Computed values

[r2SCAN+rVV10 shifted to the HSE06 gap] GeSeS (Pmm2, #25): zero-frequency electronic refractive index = 2.54, ε_∞ = 6.44, real refractive index (589 nm) = 2.69, birefringence Δn at long wavelengths = 0.134, double refraction for 589 nm light = 0.418, direct absorption edge (α = 1 μm⁻¹) = 1.83 eV
[r2SCAN+rVV10] K2PtS6H6 (P-3, #147): electron DOS mass m_de = 2.9 m₀, effective density of states in the conduction band at room temperature = 1.2e+20 cm^-3, energy difference between the first and second conduction bands = 0.37 eV, effective hole mass = 9.1 m₀, m*_DOS,h = 16 m₀, effective density of states in the valence band at room temperature = 1.7e+21 cm^-3
[r²SCAN] In3AlO6 (R-3), (21-34) surface: surface ionization potential = 5.56 eV
[r²SCAN] NaHf2(AsO4)3 (R-3c): average atomic basin volume of sodium from Bader analysis = 9.8 Å³, average atomic basin volume of hafnium from Bader analysis = 9.9 Å³, average atomic basin volume of arsenic from Bader analysis = 7.7 Å³, average atomic basin volume of oxygen from Bader analysis = 17.7 Å³
[HSE06] PtSe (R3m, #160), (0001) in-plane biaxial strain of +3%: frequency of the lowest Γ-point optical mode (negative values denote imaginary frequencies) = 74.69 cm⁻¹
[r²SCAN] OsSbTe (P21/c), 121Sb Mössbauer spectrum: Sb IS vs. InSb = 0.25 mm/s, electric quadrupole interaction parameter eQV_zz for antimony = -13.81 mm/s, principal component of the electric field gradient at the antimony site = 31.5 ×10²¹ V/m², EFG asymmetry (Sb) = 0.25
[rev-vdW-DF2] C6N4 (P21/c, #14), pressure: 8 GPa: volume per atom = 11.2 Å^3/atom
[r2SCAN+rVV10] SnY8Sb3Te4 (R-3m, #166): density of states at the Fermi level with spin-orbit coupling = 0.35 per eV per atom
[r2SCAN + SOC] NiCo8Fe2 (C2/m, #12): m_orb(Ni) for M ∥ b = 0.040 μ_B
[r²SCAN] Zr5CoIn3 (P63/mcm): calculated band gap E_g = 0.00 eV
[LDA] Hf4B3C (Pm-3m, #221): density of states within about 0.2 eV of the Fermi energy = 0.462 states/eV per atom
[r2SCAN+rVV10] C11H13NO4 (P-1, #2): formation energy relative to the convex hull = 201 meV per atom, E_coh = 4.85 eV atom⁻¹, theoretical density = 1.48 g/cm^3
[r²SCAN] Cd3Au10Y4 (Cmce, #64): density of states at the Fermi level with spin-orbit coupling = 0.41 per eV per atom
[r²SCAN] CdPbTl4O8 (R3m, #160): Im ε_inter at ħω = 3 eV = 2.1, Im ε_inter at ħω = 5 eV = 4.0
[r2SCAN+rVV10] non-crystalline (SiO2)0.947(Y2O3)0.053 (remark: a learned potential made the glass; the cells have voids): electronic dielectric constant = 2.31, zero-frequency dielectric constant = 4.87
[r2SCAN+U] FeZnCa2O6 (R-3, #148): net spin moment = 0.20 μB/atom
[r²SCAN] Al7C3N3 (P63mc, #186): volume per atom = 11.1 Å^3/atom [measured: volume = 10.99 Å³/atom (diffraction)]
[N12] FeNaClBr3 (P1, #1) (remark: doubtful: it includes the strain energy of another functional's geometry): ΔH_f = -0.80 eV atom⁻¹
[r²SCAN] baddeleyite-type HfO2: formation energy relative to the convex hull = 0.0 meV per atom, E_coh = 7.82 eV atom⁻¹, theoretical density = 10.1 g/cm^3, energy of formation including the spin-orbit interaction = -3.797 eV atom⁻¹ [measured: cohesive energy = 7.6959 eV per atom (monoclinic, 0 K), density = 10.108 g/cm³ (monoclinic, baddeleyite type, 298 K, X-ray density), formation enthalpy = -1145 kJ/mol (298 K, Barin thermochemical tables)]
[r²SCAN] Al5Co2Th (Immm, #71): modulus of rigidity (G) = 64 GPa, Young's modulus = 162 GPa
[LDA (VWN)] MoN (P63/mmc, #194), uniaxial ε_[0001] = +1%, ε_⊥ = 0: calculated band gap E_g = 0.00 eV [measured: unstrained MoN (P63mc): band gap = 0 eV (a metal, no gap)]
[PBEsol] Cs3Li2Br5 (Imm2): total (electronic + ionic) dielectric constant = 7.6
[r²SCAN] ordered Nb2Ga0.5Al0.5C (P-6m2, #187): average atomic basin volume of niobium from Bader analysis = 14.2 Å³, average atomic basin volume of gallium from Bader analysis = 19.1 Å³, average atomic basin volume of aluminum from Bader analysis = 18.1 Å³, average atomic basin volume of carbon from Bader analysis = 11.0 Å³
[HSE06] Sn3Ni3Pd (Cm, #8) (remark: doubtful: it includes the strain energy of another functional's geometry): ΔH_f = -0.25 eV atom⁻¹
[r²SCAN] Ga2Co2La (I4/mmm, #139): ΔH_f = -0.35 eV atom⁻¹
[r²SCAN] Co7Ge (Pmm2): modulus of rigidity (G) = 84 GPa, Young's modulus = 222 GPa
[r²SCAN] NASICON-type CaTi4P6O24: ΔH_f = -2.85 eV atom⁻¹
[r2SCAN+rVV10 shifted to the HSE06 gap] LaAsOSe2 (P4/nmm, #129): ideal solar conversion efficiency of a 0.5 micron thick PV cell without phonon-assisted absorption = 15.2 %
[r²SCAN] Ba4AuIn3 (P4/mmm): DOS(E_F) = 0.66 per eV per atom
[r²SCAN] ScAgP2O7 (P21/c, #14), T = 300 K: grain-interior phonon thermal conductivity parallel to a at 100 nm grain size = 0.97 W/(m·K), κ_L along b in a single 100 nm grain = 0.92 W/(m·K), κ_L along c in a single 100 nm grain = 1.2 W/(m·K)
[r²SCAN] PdTaHfSb3 (I212121, #24) (remark: doubtful): enthalpy of mixing ΔH_mix from the P-4m2 end members Ta2PdSb3 and Hf2PdSb3 = 9.722 meV per atom
[r²SCAN] PdAgAuAl (P4mm): minimum Pd–Al interatomic distance = 2.54 Å, minimum Au–Al interatomic distance = 2.70 Å, minimum Pd–Ag interatomic distance = 2.88 Å